We ran hybrid DFT (HSE06) on the (110) surface of NiCuZnAl (space group P4mm) (4.1 Å film) and found that its work function is 4.51 eV.
When strontium copper tetrasilicate (space group P4/ncc, No. 130) is calculated with DFT (r2SCAN), the one-dimensional rms displacement of Sr atoms at 298 K is 0.094 Å, the one-dimensional rms displacement of Cu atoms at 298 K is 0.082 Å, the one-dimensional rms displacement of Si atoms at 298 K is 0.080 Å and the one-dimensional rms displacement of O atoms at 298 K is 0.125 Å.
When CuGe2Ni9 (space group P4/mmm, No. 123) is calculated with DFT (r2SCAN), the reflectivity for light of wavelength 450 nm is 62 %, the reflectivity for light of wavelength 550 nm is 65 %, the reflectivity for light of wavelength 633 nm is 67 % and the reflectivity for light of wavelength 650 nm is 67 %.
When C26H30Cu2N4O10 (space group P-1) is calculated with hybrid DFT (HSE06), the calculated min. direct gap is 4.00 eV.
We ran DFT (r2SCAN) on ThPd2Si2 (space group I4/mmm) and found that its square root of the mean-square Fermi velocity is 0.63 ×10⁶ m/s, its ħω_ln is 15 meV, its Allen–Dynes root-mean-square phonon frequency ω_2 is 21 meV, its λ⟨ω²⟩ is 180 meV², its phonon energy ħω where cumulative λ(ω) reaches λ/2 is 12 meV and its energy of the highest-frequency phonon mode is 51 meV.
When Mg4ZnSe5 (space group R3m) is calculated with hybrid DFT (HSE06), the formation enthalpy is -1.30 eV atom⁻¹.
We ran hybrid DFT (HSE06) on CaCu2Si (space group P6_3/mmc, No. 194) and found that its density of states within about 0.2 eV of the Fermi energy is 0.272 states/eV per atom.
When the (10-10) surface of YAuIn (space group P-62m) (6.6 Å film) is calculated with DFT (r2SCAN), the work function is 3.46 eV.
We ran r2SCAN + SOC on holes in I2O8RbV (space group P-1, No. 2) (remark: The holes are so heavy that they may hop rather than move in bands, which the calculation assumes) and found that its maximum power factor divided by relaxation time at 300 K is 3.1 ×10¹⁰ W/(m K² s), its maximum power factor divided by relaxation time at 600 K is 2.9 ×10¹⁰ W/(m K² s) and its maximum power factor divided by relaxation time at 900 K is 4.0 ×10¹⁰ W/(m K² s).
We ran r2SCAN+U on Cr2LiO6Ti (space group P1, No. 1) and found that its E_hull is 68 meV per atom and its crystal density is 4.39 g/cc.
We ran MACE-MPA-0 (machine-learned potential) on Co2Ge2Ni (space group R3m, No. 160) and found that its lowest q = 0 optical phonon frequency ν_opt (minus sign if imaginary) is 116.4 cm^-1.
We ran r2SCAN shifted to the HSE06 gap on CrInS2 (space group Cm, No. 8) and found that its calculated excess of the optical onset over the energy gap is 0.37 eV, its direct absorption onset at α = 10 μm⁻¹ is 1.88 eV, its direct absorption coefficient at 589 nm is 25 per μm and its maximum theoretical PV efficiency for a 0.5-micrometer-thick absorber (direct absorption only) is 19.9 %.
We ran r2SCAN+rVV10 on AsBaGa (space group P3m1, No. 156) and found that its atomic volume is 28.1 Å³ per atom.
When BiO6PtSr (space group P312, No. 149) is calculated with DFT (r2SCAN), the stiffness coefficient c11 is 185 GPa, the stiffness coefficient c12 is 112 GPa, the stiffness coefficient c13 is 60.1 GPa, the stiffness coefficient c33 is 91.3 GPa, the stiffness coefficient c44 is 41.4 GPa and the stiffness coefficient c15 is -13.3 GPa.
When MgTlBi (space group P4/nmm) is calculated with hybrid DFT (HSE06), the calculated min. direct gap is 0.85 eV.
When Pt5RuSc6 (space group Cmmm, No. 65) is calculated with DFT (r2SCAN), the bulk modulus B_0 is 152 GPa.
When HfZrZn2 (space group P4/mmm) is calculated with DFT (r2SCAN), the ρλ along the worst axis is 42.5 ×10⁻¹⁶ Ω m².
When CrFInO4 (space group C2/m, No. 12) is calculated with DFT (r2SCAN), the ∂E_g/∂p is 1.5 meV/GPa, the calculated change in band gap per unit volumetric strain is -0.04 eV, the calculated dE_g^dir/d ln V is -0.53 eV and the bulk modulus is 28.0 GPa.
When Fe4HfZr (space group F-43m, No. 216) is calculated with DFT (r2SCAN), the abs(m_spin) on Hf (SOC) is 0.60 μB, the abs(m_spin) on Zr (SOC) is 0.69 μB, the abs(m_spin) on Fe (SOC) is 2.48 μB and the net μ_spin (SOC) is 7.24 μB per formula unit.
We ran r2SCAN+rVV10 on Ni(111)/YF3(010) (remark: this method failed a lab check: a work of adhesion's change between two substrates) and found that its work of interfacial separation per unit area is 0.48 J/m², its adhesion work (no more than twice the surface energy of the metal) is 0.48 J/m² and its Young's contact angle is 144 degrees.
When LiMnNp2O8 (space group Cmmm, No. 65) is calculated with DFT (r2SCAN), the abs(m_spin) on Mn (SOC) is 3.17 μB and the abs(m_spin) on Np (SOC) is 0.92 μB.
We ran hybrid DFT (HSE06) on CuGaSeTe (space group I2_12_12_1, No. 24) and found that its calculated band gap is 1.23 eV. In experiments on CuGaSeTe (I-42d), the band gap is 1.5 eV (film, optical transmittance and reflectance).
We ran DFT (r2SCAN) on BeLiSb (space group P6_3mc, No. 186) (300 K) and found that its intragranular κ_lat along the a axis (grain size 100 nm) is 5.9 W/m·K, its single-grain lattice thermal conductivity κ_l (b axis, 100 nm grain) is 5.9 W/m·K and its κ_L along c in a single 100 nm grain is 6.6 W/m·K.
We ran DFT (r2SCAN) on LiCeSn2 (space group Cmcm) and found that its log-log slope of magnetic moment versus volume is 0.39 and its bulk modulus is 51.2 GPa.